DFT results

Ca3Ni8Pt (space group R-3m) / r2SCAN (remark: the magnetic order is undecided) / net spin moment: 0.3 μ_B/atom
C4H12Cu3Mo2N2O10 (space group P-1) / r2SCAN+U+rVV10 / net spin moment: 0.0 μ_B/atom
MnCoB2 (space group Pmc21) / r2SCAN / net spin moment: 0.6 μ_B/atom [experimental value: Co0.5Mn0.5B (alloy, Pnma): saturation moment per atom = 0.4245 μB (VSM)]
Ti6InSi (space group P-6m2) / r2SCAN / net spin moment: 0.0 μ_B/atom
Heusler ScPt2Sn / r2SCAN / net spin moment: 0.0 μ_B/atom
Cs3YF6 (space group I4/mmm) / rev-vdW-DF2 / net spin moment: 0.0 μ_B/atom
CrGa2O4 (space group P-3m1) / r2SCAN / net spin moment: 0.5 μ_B/atom
Y3Co3Ru (space group Cmcm) / r2SCAN / net spin moment: 0.0 μ_B/atom
AgNb4P2S20 (space group C2/c) / r2SCAN+rVV10 / net spin moment: 0.0 μ_B/atom
Ta2CrFeRu2 (space group C2/m), +1.5% uniaxial strain along [100] / MS-B86bl (remark: doubtful) / net spin moment: 0.2 μ_B/atom
Lu2V2O7 (space group Fd-3m), lattice fixed to that of Lu2Zr2O7 / HSE06 / net spin moment: 0.2 μ_B/atom [experimental value: unstrained Lu2V2O7 (pyrochlore, Fd-3m): saturation moment per atom = 0.169 μB (4.2 K)]
Sn11AsS24 (space group R-3) / r2SCAN+rVV10 (remark: the magnetic order is undecided) / net spin moment: 0.0 μ_B/atom
Mn2SiO6 (space group Pnnm) / r2SCAN+U / net spin moment: 0.0 μ_B/atom
AlB2-type MnB2 / HSE06 (remark: in its own antiferromagnetic order) / net spin moment: 0.0 μ_B/atom [experimental value: saturation moment per atom = 0.0833 μB (AlB2 type, bulk magnetic measurements)]
PdAu3H (space group P4/nmm) / r2SCAN / net spin moment: 0.0 μ_B/atom
LiGaAl2SnAs4 (space group R3m) / r2SCAN / net spin moment: 0.0 μ_B/atom
ZnGa2GeN4 (space group Pmn21) / HSE06 / net spin moment: 0.0 μ_B/atom
CrMn2Fe (space group P4/mmm) / r2SCAN / net spin moment: 1.0 μ_B/atom
Ni18Rh2O21 (space group C2/m) / r2SCAN+U / net spin moment: 0.0 μ_B/atom
AcFePoO6 (space group P-31c) / r2SCAN+U / net spin moment: 0.0 μ_B/atom
Ge4SiTe5 (space group R3m) / r2SCAN+rVV10 / net spin moment: 0.0 μ_B/atom
Ba3FeUS6 (space group R-3c) / r2SCAN+rVV10 / net spin moment: 0.0 μ_B/atom
Y6Au2S (space group P21/c) / r2SCAN / net spin moment: 0.1 μ_B/atom
Rb2CeYS4 (space group P2/m) / r2SCAN+rVV10 / net spin moment: 0.1 μ_B/atom
TiTcO4 (space group P21/c) / r2SCAN / net spin moment: 0.0 μ_B/atom
Ti5Si3 (space group I4/mcm) / PBEsol / net spin moment: 0.0 μ_B/atom
Ra2ZrTaO6 (space group Fm-3m) / r2SCAN / net spin moment: 0.0 μ_B/atom
Bi2RuAlO6 (space group R-3) / PBEsol / net spin moment: 0.1 μ_B/atom
Sr2ScFe3O9 (space group P-3m1) / PBEsol / net spin moment: 0.6 μ_B/atom
Ce2NI3 (space group C2/m) / r2SCAN+rVV10 / net spin moment: 0.0 μ_B/atom
Ba2RuGaO6 (space group Fm-3m) / r2SCAN (remark: not the ground state) / net spin moment: 0.3 μ_B/atom
Heusler Co2TiSn (space group Fm-3m) / r2SCAN / net spin moment: 0.5 μ_B/atom [experimental value: saturation moment per atom = 0.5275 μB]